DFT results

Within r2SCAN meta-GGA, LaCu4Zn8 in I4/mmm is found to have a modulus of the copper nuclear quadrupole coupling e²Qq/h of 10.2 MHz and a highest pure quadrupole resonance frequency of copper of 5.36 MHz.

SrNi6As2 in P4/mmm was studied in r2SCAN meta-GGA, where its modulus of the arsenic nuclear quadrupole coupling e²Qq/h equals 40.8 MHz and its highest pure quadrupole resonance frequency of arsenic equals 20.4 MHz.

Within r2SCAN meta-GGA, Ba3MgIn2 in P4/mmm is found to have a modulus of the indium nuclear quadrupole coupling e²Qq/h of 38.3 MHz and a highest pure quadrupole resonance frequency of indium of 6.39 MHz.

Experimentally, BaMoO4 (I41/a) has a quadrupole coupling of 1.68 MHz (for Mo, for ⁹⁵Mo). scheelite-type BaMoO4 was studied in r2SCAN meta-GGA, where its modulus of the molybdenum nuclear quadrupole coupling e²Qq/h equals 1.97 MHz, its highest pure quadrupole resonance frequency of molybdenum equals 0.591 MHz, its electric field gradient Vzz at O equals 2.12 ×10²¹ V/m², its EFG asymmetry (O) equals 0.33, its modulus of the oxygen nuclear quadrupole coupling e²Qq/h equals 1.31 MHz and its highest pure quadrupole resonance frequency of oxygen equals 0.386 MHz.